Simulation summary

Compound	Symmetry	System	Theory	Volume [A^3/atom]	measured
Nb₆FeAl	No. 200	-	rev-vdW-DF2	16.6	-
Pd4Ge	P-1	-	r2SCAN meta-GGA	14.9	-
YIr₃	No. 166	-	r2SCAN meta-GGA	17.6	-
WMnRu₂	No. 225	-	r2SCAN meta-GGA	14.3	-
perovskite potassium trifluorozincate	-	-	BEEF-vdW	14.5	volume 13.29 Å³/atom (diffraction)
LiBaYBr₆	No. 163	-	r2SCAN+rVV10	33.5	-
double perovskite Sr2AlTaO6	Fm-3m	+2.4% uniaxial strain along [001]	DFT (PBEsol)	11.9	-
SrCu	No. 194	-	HSE06 hybrid DFT	32.2	-
K₂Ce₂US₆	No. 12	-	r2SCAN+rVV10	29.8	-
Rb₂AgInBr₆	No. 14	-	r2SCAN+rVV10	31.5	-
Bi₄O₃(BO₃)₂	No. 14	-	r2SCAN+D3	13.4	volume 13.55 Å³/atom (diffraction)
In₂Ga₂PAs₃	No. 156	at p = 6 GPa	rMS-RPBEl	23.5	-
ZrNi₄Ga	No. 216	-	r2SCAN meta-GGA	12.7	-
Ti₂Ta₃W	No. 2	-	r2SCAN meta-GGA	17.3	-
Ba₂CuGa₃Sn₄	No. 115	-	r2SCAN meta-GGA	26.3	-
DyMnCu4P3	Pnma	-	r2SCAN meta-GGA	14.2	-
K₂BaOs₄O₁₂	No. 148	-	r2SCAN+rVV10	14.8	-
Mg₁₁NiO₁₂	No. 123	-	r2SCAN+U	9.3	-
CaSnCd₂O₄	No. 1	-	DFT (PBEsol)	16.9	-
Sb₄Si₂Te₁₃	No. 3	without spin polarization	r2SCAN+rVV10	32.6	-
Al₅GaSb₅As	No. 1	-	HSE06 hybrid DFT	28.1	-
InCu2Bi	Pmmn	-	WC	19.9	-
Ba₂AlTaO₆ (barium aluminum tantalate)	No. 123	-	DFT (PBEsol)	12.7	-
BaRuZnGa2	P4/mmm	-	r2SCAN meta-GGA	22.9	-